Computed values

IrGe2 (space group Fm-3m)
functional: r²SCAN
N_Ge,p(EF): 0.200 per eV per atom of any kind

CrSi2 (space group P6422), -2.4% uniaxial strain along [0001]
functional: PBEsol
lowest optical-branch frequency at the BZ center (negative for an imaginary mode): 204.8 cm⁻¹

LaSnSb2 (space group C2221)
functional: r²SCAN+rVV10
density ρ: 7.00 g/cm³
cohesive energy of the solid: 4.04 eV per atom
N(EF): 0.53 per eV per atom

LaRh2Si2 (space group I4/mmm)
functional: PBEsol
ρλ along the c-axis: 10.94 10⁻¹⁶ Ω m²

Rb(HF)F·H2O (space group Cc)
functional: r²SCAN
density ρ: 2.71 g/cm³
ΔE vs. competing phases: 40 meV/atom
cohesive energy of the solid: 3.55 eV per atom

HfTaC2 (space group P4/mmm)
functional: PBEsol
DOS within ~0.4 eV of EF: 0.259 states/eV per atom
Voigt–Reuss–Hill shear modulus: 216.2 GPa
E_VRH: 523.2 GPa
frequency of the highest optical mode at Γ in the computed cell: 639.1 cm⁻¹
ν (Hill average): 0.210
polycrystalline longitudinal sound velocity: 6.526 km s⁻¹
expt.: HfTaC2 (alloy, Fm-3m): Young's modulus 549 GPa (95.7% dense)

alpha′-Ag3In, biaxial ε∥ = -0.5%, (001) plane
functional: PBEsol+D3(BJ)
average vF: 12.48 10⁵ m/s

cubic perovskite RbHgF3
functional: r²SCAN
density ρ: 6.09 g/cm³
ΔE vs. competing phases: 11 meV/atom
cohesive energy of the solid: 2.93 eV per atom

K3TlF4 (space group I4/mmm)
functional: a calculation of effective masses (r²SCAN on HSE06's structure, without spin-orbit coupling)
average hole effective mass: 0.83 m₀
electron DOS mass: 3.01 m₀
smallest principal value of the conduction-band effective mass tensor: 0.72 m₀
electron effective mass in the heaviest direction: 2.55 m₀
energy separation to the next conduction band at the CBM: 0.71 eV
hole density-of-states effective mass: 2.00 m₀

SrCo2BP (space group I4mm)
functional: r²SCAN+rVV10
ΔHf: -0.57 eV per atom

NaCl-type TlBr
functional: rev-vdW-DF2
ΔHf: -0.85 eV per atom
expt.: TlBr (Pm-3m): formation enthalpy -173.2 kJ/mol (298.15 K)

T2-MgAl2C2
functional: HSE06@PBE
calculated minimum direct band gap: 3.836 eV

monoclinic NiP2, temperature: 300
functional: Boltzmann equation in r²SCAN
directionally averaged lattice contribution to the thermal conductivity at 300 K (DFT, r2SCAN): 45.0 W m⁻¹ K⁻¹

α-Zr
functional: PBE
lowest optical-branch frequency at the BZ center (negative for an imaginary mode): 72.35 cm⁻¹

Th7O12Se2 (space group P-6), non-spin-polarized
functional: HSE06
calculated band-gap energy: 2.97 eV

Ta4WNi2Os (space group P4mm)
functional: PBE
density ρ: 16.20 g/cm³
cohesive energy of the solid: 7.61 eV per atom
N(EF): 0.55 per eV per atom

Ga2TeSe, two-dimensional crystal, bilayer, 180° twist, Se on top of Ga
functional: PBE+D3(BJ)
interlayer binding energy of the bilayer: 0.297 J/m^2

Ca3Al2Ge3 (space group Cmcm)
functional: LDA
volume per atom: 21.2 Å³/atom

Sr(IO3)2 (space group R-3)
functional: HSE06+D3
magnetic moment: 0.00 μB/atom

LiPt2Zn (space group Fm-3m)
functional: r²SCAN
phonon-limited resistivity at 300 K along the most conductive direction (r2SCAN): 4.23 μΩ·cm
resistivity anisotropy ρ_max/ρ_min (r2SCAN): 1
Ziman resistivity ρe-ph at T = 77 K: 0.82 μΩ·cm
phonon-limited temperature coefficient of resistivity α (r2SCAN, 300 K): 0.358 % per K
τ_Drude (300 K, r2SCAN): 24.1 fs
ħω_p (r²SCAN): 6.94 eV

Cs2BiInI6 (space group C2/m)
functional: r²SCAN
magnetic moment: 0.00 μB/atom

Mn2ReN3 (space group P63/mmc)
functional: r²SCAN
magnetic moment: 0.00 μB/atom

Sr2Cu3O5 (space group Cmmm)
functional: r²SCAN, from the optical spectrum
intraband plasma frequency: 3.35 eV

KUOF5 (space group I4mm)
functional: HSE06
calculated band-gap energy: 4.78 eV

LiMg2Pd2Sb2 (space group P-4m2)
functional: r²SCAN
ΔHf: -0.67 eV per atom

D022 NbNi3
functional: r²SCAN
highest Γ-point phonon frequency without LO–TO splitting: 243 cm⁻¹
lowest optic-mode frequency ω_opt,min: 180 cm⁻¹
root mean square phonon frequency ω_rms: 190 cm⁻¹

VCl2·2H2O (space group C2/m)
functional: HSE06+D3
calculated smallest direct gap: 4.23 eV
density ρ: 2.39 g/cm³

AgW (space group Pm-3m)
functional: SevenNet-0 (machine-learned potential)
ΔE_mix vs. Im-3m W and Im-3m Ag: 1114 meV/atom

BiHgO2Cl (space group P4/nmm)
functional: optB86b-vdW
density ρ: 8.91 g/cm³
ΔE vs. competing phases: 143 meV/atom

NaPt2H6 (space group P4/mmm)
functional: r²SCAN with the coupling to phonons
electronic specific heat coefficient γ calculated with r2SCAN: 3.30 mJ/(mol K²)

TlPbCl3 (space group R3c)
functional: r²SCAN+rVV10
remark: without LO-TO splitting
ω_max(Γ): 247 cm⁻¹

Pb2YbF6 (space group P-62m)
functional: HSE06
calculated band-gap energy: 0.00 eV